DFT results

[r2SCAN] cobaltic sulfide (No. 11): atomic volume = 15 A^3/atom
[r2SCAN] ordered Mg0.5Hg0.5O (No. 166): atomic volume = 13 A^3/atom
[r2SCAN] ZrSnO3 (No. 148): atomic volume = 18 A^3/atom
[r2SCAN] Ti2Ni2Sb (No. 127): atomic volume = 15 A^3/atom
[r2SCAN] ordered Y2NBr2.5Cl0.5 (No. 8): atomic volume = 26 A^3/atom
[vdW-DF-cx] InGeTe (No. 166): atomic volume = 31 A^3/atom
[r²SCAN+rVV10] C12H28O4P2PtS4 (No. 2): atomic volume = 10 A^3/atom
[r2SCAN] Mg2Al3 (No. 166): atomic volume = 18 A^3/atom
[r²SCAN+rVV10] Cs6ReAs4 (P63mc): atomic volume = 41 A^3/atom
[r2SCAN] rutile MgF2 (P42/mnm): atomic volume = 11 A^3/atom [measured: volume 10.73 Å³/atom (diffraction)]
[r2SCAN] Mg3Au4Ga2 (No. 12): atomic volume = 18 A^3/atom
[r2SCAN] CaMg2Rh (No. 62): atomic volume = 22 A^3/atom